DFT results

Formula	Symmetry	System	Functional	Remark	Result	lab value
triclinic RbFeSi2O6	P1, #1	-	r²SCAN+U	-	density 3.02 g/cc	-
hexagonal NaCa3N	P6_3/mmc, #194	-	a learned potential, quasi-harmonic to first order, on a structure that the potential relaxed and DFT didn't	-	direction-averaged linear CTE at 300 K (MLIP) 17.3 ppm/°C; MLIP-predicted mean CLTE, 300 K to 1000 K 18.1 ppm/°C; Grüneisen parameter γ at 300 K (MLIP) 0.82; constant-volume temperature derivative of pressure at 300 K from a machine-learned force field 1.05 MPa/K; linear thermal expansion coefficient along the a axis at 300 K from a machine-learning potential 17.7 ppm/°C; coefficient of thermal expansion in the b direction at 300 K calculated with a machine learning interatomic potential 17.7 ppm/°C	-
tetragonal HfTa3C4	P4/mmm, #123	-	DFT-r2SCAN	-	min. optical phonon freq. at Γ (imag. as negative) 116.6 cm-1	-
orthorhombic scandium tantalate (ScTaO4)	Cmc2_1, #36	-	SevenNet-l3i5 (machine-learned potential)	-	min. optical phonon freq. at Γ (imag. as negative) 28.49 cm-1	-
O3-lithium cobalt oxide	-	-0.75% biaxial strain parallel to (0001)	DFT-PBEsol	-	calculated E_g^dir 1.029 eV	-
trigonal ScAlMoO6	P312, #149	-	r²SCAN+U	-	mean atomic volume 10.7 Å³ per atom	-
monoclinic Ba8Ti3SiS16	Pm, #6	-	DFT-r2SCAN	-	calculated Kane energy at the minimum direct band gap 0.02 eV	-
cubic YPd2Ga	Fm-3m, #225	-	DFT-r2SCAN	-	net spin moment 0.00 μ_B/atom	-
Heusler Ru2TiSn	Fm-3m	-	r²SCAN, fully quasi-harmonic	-	direction-averaged CLTE at 300 K (full QHA with r2SCAN) 7.3 ppm/°C	-
hauerite (MnS2)	Pa-3	-	DFT-r2SCAN	-	density 3.56 g/cc; formation energy with respect to competing phases 64 meV/atom; cohesive energy 3.76 eV per atom	density 3.46 g/cm³ (hauerite, from specific gravity)
GaGe2Te	R3m	temperature: 300, doping: 20	r²SCAN's bands with HSE06's correction to the gap (without spin-orbit coupling)	-	calculated E_CBM − E_VBM of the bands used (negative for an overlap) 0.85 eV	-
cubic PbRuO3	Pm-3m, #221	-	DFT-PBE	doubtful	formation enthalpy -0.90 eV per atom	-
TaNbB2	P4/mmm	-	DFT-r2SCAN	-	mean atomic volume 12.1 Å³ per atom	-
rhombohedral KLuO2	R-3m, #166	-	DFT-r2SCAN	-	mean atomic volume 15.2 Å³ per atom	-
monoclinic lead hydroxychloride (Pb(OH)Cl)	C2/m, #12	-	vdW-DF-cx	-	mean atomic volume 17.3 Å³ per atom	volume 17.49 Å³/atom (diffraction)
Cr2F3Cl3	R3	sheet, 2 layers	rev-vdW-DF2	-	cleavage energy 0.23 J/m²	-
GeH3F	Cmc21	-	DFT-HSE06	-	calculated bandgap 6.63 eV	-
rhombohedral MnGe3Te4	R3m, #160	-	DFT-r2SCAN	-	density 6.07 g/cc; formation energy with respect to competing phases 54 meV/atom; cohesive energy 3.14 eV per atom	-
GdIrSnH2	P63/mmc	-	DFT-r2SCAN	-	density 10.65 g/cc; cohesive energy 4.45 eV per atom; D(E_F) 0.40 per eV per atom	-
K2NiS2	Immm	-	r²SCANh	-	calculated minimum direct energy gap 2.45 eV; density 2.96 g/cc	-
MgZnO2	P4/mmm	-	DFT-r2SCAN	-	mean atomic volume 9.5 Å³ per atom	-
TiSnS4	I-4	-	GLLB-SC	-	hole eff. mass (directional harmonic avg.) 0.882 m_e	-
Bi3Mn2Sb3O14	R-3m	-	r²SCAN+U	-	net spin moment 0.00 μ_B/atom	-
hexagonal LiBaBi	P6_3/mmc, #194	lattice fixed to that of LiBaSb	HSE06@PBE	-	calculated E_g^dir 1.097 eV	-